Calculated properties

GeO4Ti [Cmmm, orthorhombic], 1:1 superlattice | PBEsol+U | computed band gap: 1.41 eV
AsBa2Pd6Si [R-3m, rhombohedral], (11-20) surface, 10.0 Å thick film | r2SCAN | computed band gap: 0.00 eV
FePd5 [Cmmm, orthorhombic] | PBEsol+DMFT | computed band gap: 0.00 eV
CsPdF6 [R-3m] | r2SCAN | computed band gap: 0.00 eV
O6Pb2SnZr [Pmm2, orthorhombic], biaxial ε∥ = +2%, (001) plane | DD-RSH-CAM (remark: doubtful: the k-points may have missed a band edge, or a crossing of bands) | computed band gap: 4.52 eV
AgCu2InSn8 [I4/mmm, tetragonal] | HSE12s | computed band gap: 0.00 eV
C7H6N4O4 [P-1, triclinic] | r2SCAN+rVV10 | computed band gap: 1.47 eV
O3TiZr [Pca2_1, orthorhombic] | r2SCAN+U | computed band gap: 0.78 eV
Al4As3P [R3m, rhombohedral] | r2SCAN | computed band gap: 1.74 eV
AgAl3CuPt [Pmm2, orthorhombic] | WC | computed band gap: 0.00 eV
PSe3Y4 [I4/mmm, tetragonal] | r2SCAN | computed band gap: 0.00 eV
CuPS3 [P42/mnm], at 2 GPa | N12-SX | computed band gap: 2.33 eV; vs measured: CuPS3 (P42/mnm) at ambient pressure: band gap = 2.2 eV (298 K, UV-vis diffuse reflectance)
cadmium telluromolybdate [P-42_1m, tetragonal], geometry from r2SCAN plus rVV10 nonlocal correlation | HLE17 | computed band gap: 3.26 eV; vs measured: band gap = 3.59 eV (tetragonal)
As4NiPd3Zr3 [Pm, monoclinic] | HSE06 | computed band gap: 0.00 eV
CuK5O2Po [P4/mmm, tetragonal] | r2SCAN+rVV10 | computed band gap: 1.22 eV
Zn0.75Mg0.25V2O4 [I4_1/a, tetragonal], random solid solution | HSE06 | computed band gap: 2.78 eV
molybdenum diarsenide [C2/m, monoclinic], biaxial ε∥ = +1.6%, (001) plane | r2SCAN | computed band gap: 0.00 eV; vs measured: unstrained MoAs2 (C2/m): band gap = 0 eV (a metal, no gap)
F4H2K3Lu [C2/m, monoclinic], lattice parameters set to K3ScH2F4 values | HSE06 | computed band gap: 5.70 eV
Fe2O9RuSr3 [P-3m1, trigonal], biaxial ε∥ = +1%, (11-20) plane | GAM | computed band gap: 0.00 eV
FeNiP2Sr [I-4m2, tetragonal] | HSE06 | computed band gap: 0.00 eV
Cr2ReTa4W [Pmm2, orthorhombic] | TM | computed band gap: 0.00 eV
Bi3SbTe6 [R-3m, rhombohedral] | r2SCAN+rVV10 | computed band gap: 0.56 eV
hafnium silicon selenide [P4/nmm, tetragonal] | r2SCAN | computed band gap: 0.00 eV
boron subphosphide [R-3m, rhombohedral] | HSE06 | computed band gap: 3.27 eV; vs measured: band gap = 3.3 eV (300 K, indirect)
C4H12I2CuN20 [P4nc, tetragonal] | r2SCAN+D3(BJ)-ATM | computed band gap: 1.11 eV
Mo5W3 [C2, monoclinic] | r2SCAN-L | computed band gap: 0.00 eV
t-selenium, biaxial ε∥ = -3%, (10-10) plane | r2SCAN+D3(BJ) | computed band gap: 1.08 eV; vs measured: unstrained Se (hexagonal, P3121): band gap = 1.74 eV (300 K, direct)
Li2P2Ra [I4/mmm, tetragonal] | HSE06 | computed band gap: 0.93 eV
BeCd3S4 [P-43m] | r2SCAN | computed band gap: 2.17 eV
Ag4Sc [I4/m, tetragonal], (110) surface, 13.8 Å thick film | HSE06 | computed band gap: 0.00 eV
AgIn2PS2 [I-4m2, tetragonal] | HSE06 | computed band gap: 1.21 eV
Gd2S3-type scandia [Pnma, orthorhombic] | HISS | computed band gap: 4.86 eV; vs measured: Sc2O3 (Ia-3): band gap = 5.7 eV